## rutile MgF2
MACE-MPA-0 (machine-learned potential) results
volume: 11.4 Å³ per atom
lab value: volume = 10.73 Å³/atom (diffraction)

## Ba1 Cu1 Ga1 H6 in P3m1, #156
DFT (r2SCAN) results
theoretical density: 3.93 g/cc
formation energy with respect to competing phases: 160 meV per atom
cohesive energy: 2.64 eV/atom

## Al1 F6 Lu1 in P4_2/mcm, #132
DFT (r2SCAN) results
static k value: 11.9

## ordered Mo0.5W0.5O3 in P4mm, #99, -1.5% uniaxial strain along [100]
HSE06@PBE results
calculated direct band gap: 1.805 eV